Computed values

TmMgSn (I4/mmm) was studied in r²SCAN, where its average interband ε₂ between 800 and 2500 nm equals 23.
Within r²SCAN, Al₃Ru₄Sc₂ (P3̄m1, no. 164) is found to have a colour parameter L* of 76, a redness (a*) of 4, a b* (CIELAB color) of 4 and a CIELAB chroma of 6.
the (100) TiCu₂S₃ surface (C2/m, no. 12) (outermost layer Cu, subsurface S, from the bulk band edges) was studied in HSE, where its conduction band minimum below the vacuum level equals 4.2 eV.
Ti₂LiNaO₄ (P1, no. 1) was studied in r2SCAN+U, where its formation energy relative to the convex hull equals 29 meV atom⁻¹ and its calculated density equals 3.81 g/cm^3.
Within r²SCAN, W on AlN(000-1) is found to have an interfacial energy γ of 3.38 J/m².
SnAgY (P6₃mc, no. 186) (biaxial ε_∥ = +2.4%, (0001) plane) was studied in BLYP, where its N(E) within ~0.2 eV of E_F equals 0.171 states/eV per atom.
Within r2SCAN+SOC, holes in GaMg₂AgSe₄ (I4̄2m, no. 121) is found to have an absolute Seebeck coefficient S(T = 900 K) at doping level N = 1e+18 cm⁻³ of 807 uV/K, an absolute Seebeck coefficient S(T = 900 K) at doping level N = 1e+19 cm⁻³ of 609 uV/K, an absolute Seebeck coefficient S(T = 900 K) at doping level N = 1e+20 cm⁻³ of 411 uV/K and an absolute Seebeck coefficient S(T = 900 K) at doping level N = 1e+21 cm⁻³ of 217 uV/K.
Within r²SCAN, La₂O₂CN₂ (P3̄m1, no. 164) (300 K) is found to have an intragrain lattice thermal conductivity along a for a grain size of 100 nm of 6.4 W m-1 K-1, a b-axis lattice thermal conductivity of a single 100 nm grain of 6.4 W m-1 K-1 and an intragrain lattice thermal conductivity along c for a grain size of 100 nm of 3.0 W m-1 K-1.
Hf₃Ba₃As₂P₄ (P1̄, no. 2) was studied in r²SCAN, where its transverse elastic wave velocity in the polycrystal equals 2.643 km/s and its Debye characteristic temperature from elastic data equals 297.4 K.
Li4Ge4AsP3 (R3m) was studied in PET-OMat-S (machine-learned potential), where its compression modulus equals 36 GPa.
a film of tetragonal Ca₄Bi₂O (001) on tetragonal Ba₂ZnN₂ (001) was studied in r2SCAN+rVV10, where its work of separation equals 0.71 J/m², its shortest nearest-neighbor distance across the interface equals 2.30 angstrom and its interface dipole Δ equals 3.04 eV.
Mn₅Ge₃B (P6₃/mcm, no. 193) was studied in r²SCAN, where its elastic stiffness C11 equals 267 GPa, its elastic stiffness C12 equals 84.3 GPa, its elastic stiffness C13 equals 65.5 GPa, its elastic stiffness C33 equals 263 GPa and its elastic stiffness C44 equals 74.3 GPa.
Within PBEsol+DMFT, PtVTi₂N (P4/mmm, no. 123) (biaxial ε_∥ = -0.5%, (110) plane) is found to have a maximum dynamically screened moment of a d shell in the paramagnetic state of 0.661 μ_B, a largest unscreened (instantaneous) d-shell local moment of 1.957 μ_B and a quasiparticle mass renormalisation of 1.541.
Within r2SCAN+rVV10, ArSe2 (P2) is found to have a magnetization M of 0.0 μB per atom.
Within r²SCAN, MoV₈Hf₃ (R3m, no. 160) is found to have a main component V_zz of the EFG tensor at Mo of -2.09 ×10²¹ V/m², an EFG asymmetry (Mo) of 0.00, a magnitude of the Mo quadrupole coupling constant of 1.11 MHz and a position of the highest-frequency peak in the molybdenum NQR spectrum of 0.334 MHz.
F on S's site in Hg3CdS4 (I-42m) was studied in HSE, where its (0/+) charge transition level above the VBM equals 0.82 eV and its (0/+) charge transition level below the CBM equals 0.00 eV.
Within r²SCAN, Sc₆TeSe₅ (C2/m, no. 12) is found to have a mean atomic volume of 21 Å³/atom.
HfZnSr₂Se₅ (Cmc2₁, no. 36) was studied in r2SCAN+SOC, where its valence-band split-off energy equals 0.32 eV, its spin splitting of the valence band equals 0.00 meV, its spin-splitting coefficient α_VB equals 0.16 eV Å and its magnitude of the conduction-band spin splitting equals 0.00 meV.
Within r²SCAN, Be₂CaN₂ (I4/mcm, no. 140) (temperature: 300) is found to have a κ_ph ∥ c (300 K, BTE, r2SCAN) of 8.09 W m-1 K-1.
Ir₂Rh₃Ca₂B₄ (Fmmm, no. 69) was studied in r²SCAN, where its minimum rhodium–boron bond distance d_min equals 2.11 angstrom, its minimum iridium–boron bond distance d_min equals 2.17 angstrom and its minimum calcium–boron bond distance d_min equals 3.03 angstrom.
B2 RuSc (Pm3̄m, no. 221) was studied in optB88-vdW, where its E_form equals -0.6 eV atom⁻¹. As measured, RuSc (Pm-3m) has a formation enthalpy of -89 kJ/mol (powder, direct synthesis calorimetry).
Ti₂ScBa₃O₈ (P3̄m1, no. 164) was studied in r²SCAN, where its MFA critical temperature T_c equals 226 K and its θ_CW equals 215 K.
Within r²SCAN, La3IrIn (Cm) is found to have a mean atomic volume of 30 Å³/atom.
Cs2Pt4Ge3Si (Cmcm) was studied in r²SCAN, where its calculated density equals 8.19 g/cm^3, its energy above the convex hull of competing phases equals 23 meV atom⁻¹, its cohesive energy (E_coh) equals 4.57 eV atom⁻¹ and its electronic DOS g(E_F) equals 0.25 per eV per atom.